According to r²SCAN, Ba2Mg3In5 in P-4m2 has an intensity reflection coefficient at 450 nm of 53 %, an intensity reflection coefficient at 550 nm of 55 %, an intensity reflection coefficient at 633 nm of 58 % and an intensity reflection coefficient at 650 nm of 59 %.

At the r2SCAN+rVV10 level, Ba2SrNpS6 in P21/c shows a mean energy of the filled sulfur 3p states measured from the valence band edge of -1.44 eV.

At the r2SCAN + spin-orbit coupling level, electron carriers in Tl2SiSe3 in P-1 shows a Seebeck coefficient S at T = 600 K and doping concentration 1e+18 cm⁻³ of -668 μV/K, a Seebeck coefficient S at T = 600 K and doping concentration 1e+19 cm⁻³ of -470 μV/K, a Seebeck coefficient S at T = 600 K and doping concentration 1e+20 cm⁻³ of -277 μV/K and a Seebeck coefficient S at T = 600 K and doping concentration 1e+21 cm⁻³ of -101 μV/K.

According to r²SCAN, RhCu3Zn6 in P21/m has a rhodium 4d occupation number per atom of 8.8, a band center ε_4d − EF of occupied Rh states of -2.39 eV, a copper 3d occupation number per atom of 9.8, a band center ε_3d − EF of occupied Cu states of -3.44 eV, a zinc 3d occupation number per atom of 10 and a band center ε_3d − EF of occupied Zn states of -7.71 eV.

According to r²SCAN, Dy3CuGeS7 in P63 has an effective LO phonon energy ħω_LO of 31 meV.

According to r²SCAN, defect chalcopyrite cadmium aluminum sulfide in I-4 has a V/N of 23 Å3/atom. Measurements on it find a volume of 22.82 Å³/atom (diffraction).

According to HSE, a (100)-oriented surface of MgGa2O4 (magnesium gallium oxide) in P4122 (half a layer of Ga2O4 termination above MgGa3O4, from the bulk band edges) has an E_vac − E_VBM of 8.6 eV.

At the r2SCAN+rVV10 level, a (100)-oriented surface of Gd(NO3)(OH)2 in P21 (2 O termination above H) shows an on-site magnetic moment μ of the outermost Gd atoms of 6.87 μ_B.

At the r²SCAN level, Na3TcO4 in P2/c shows a V/N of 12 Å3/atom.

According to r2SCAN + spin-orbit coupling, Cu2CdSiTe2S2 in Fmm2 (remark: The undoped crystal's own electrons and holes change the coefficient by 10 μV/K or more up to 10¹⁸ per cm³ at 600 K and up to 10¹⁹ at 900 K, and the second set's often at heavier doping and lower temperature too. Those values, of which some even have their sign reversed, hang on the gap, and on giving electrons and holes the same relaxation time. r2SCAN usually makes a gap too narrow. HSE06 gives these bands a gap of 1.14 eV) has a ratio of a-axis electrical conductivity to relaxation time at 600 K without doping of 0.021 ×10¹⁸ per Ω m s, a ratio of a-axis electrical conductivity to relaxation time at 900 K without doping of 0.34 ×10¹⁸ per Ω m s, a ratio of b-axis electrical conductivity to relaxation time at 600 K without doping of 0.0099 ×10¹⁸ per Ω m s, a ratio of b-axis electrical conductivity to relaxation time at 900 K without doping of 0.15 ×10¹⁸ per Ω m s, a σc/τ (undoped, 600 K) of 0.0092 ×10¹⁸ per Ω m s and a σc/τ (undoped, 900 K) of 0.14 ×10¹⁸ per Ω m s.

At the r2SCAN+rVV10 level, Ba2GaSbS5 in Pnma shows a ⟨q_Bader⟩(Ba) of 1.52 e, a ⟨q_Bader⟩(Ga) of 1.23 e, a ⟨q_Bader⟩(Sb) of 1.28 e and a ⟨q_Bader⟩(S) of -1.11 e.

At the r2SCAN+rVV10 level, Cu4HfTe4 in I-42m shows a √⟨u²⟩ per Cartesian component for Cu at 0 K of 0.051 angstrom, a √⟨u²⟩ per Cartesian component for Hf at 0 K of 0.031 angstrom and a √⟨u²⟩ per Cartesian component for Te at 0 K of 0.038 angstrom.

According to HSE, Ca(OH)Br (calcium hydroxybromide) in C2/m has a theoretical band gap Eg of 6.0 eV.

At the r2SCAN+U level, BaMo(PO4)2 in C2/m shows a site-averaged Mo spin moment (incl. induced contributions) of 2 μ_B.

At the r²SCAN level, Ta2Mn3Ge in P63/mmc shows a germanium 4p occupation number per atom of 3.2 and a band center ε_4p − EF of occupied Ge states of -4.20 eV.

According to r2SCAN+rVV10 shifted to the HSE06 gap, BiAs3Se6 in P21/m has a refractive index at 589 nm for light polarized along c of 4.14, a refractive index at 589 nm normal to the bc plane of 5.27 and a refractive index for 589 nm light polarised parallel to the b-axis of 5.64.